| Crystal | Space group | Case | Functional | Remark | Theoretical electronic band gap [eV] | experiment |
|---|---|---|---|---|---|---|
| I4OTa4Te9 | No. 15 | - | DFT-HSE06 | - | 1.09 | - |
| Mg4SiSn | No. 166 | - | DFT-r2SCAN | - | 0.19 | - |
| AsGaNa | No. 12 | (001) surface, 14.2 Å thick layer | DFT-HSE06 | - | 0.91 | - |
| MnO(SO4) | C2/c | - | r²SCAN+U | - | 1.00 | - |
| A15 PbV3 | No. 223 | - | DFT-HSE06 | - | 0.00 | band gap = 0 eV (A15, a metal, no gap) |
| Ag3Bi2Cs2Rb | No. 166 | - | DFT-HSE06 | - | 1.60 | - |
| C32H28N4NiO8 | P-1 | - | DFT-HSE06 | - | 3.60 | - |
| Se2Sn3Te4 | No. 164 | constrained to the Zr3Se2Te4 lattice | HSE03 | - | 0.00 | - |
| Ba2Ca(BO3)2 | C2/m | - | DFT-HSE06 | - | 6.37 | - |
| Br6TeTl2 | No. 128 | - | r²SCAN0 | - | 3.52 | optical gap = 2.06 eV (optical) |
| GdxEr1−xVO4 (x = 0.25) | No. 141 | chemically disordered alloy | DFT-HSE06 | 4f levels left out | 4.48 | - |
| BrF4Fr5 | No. 12 | - | DFT-HSE06 | - | 5.10 | - |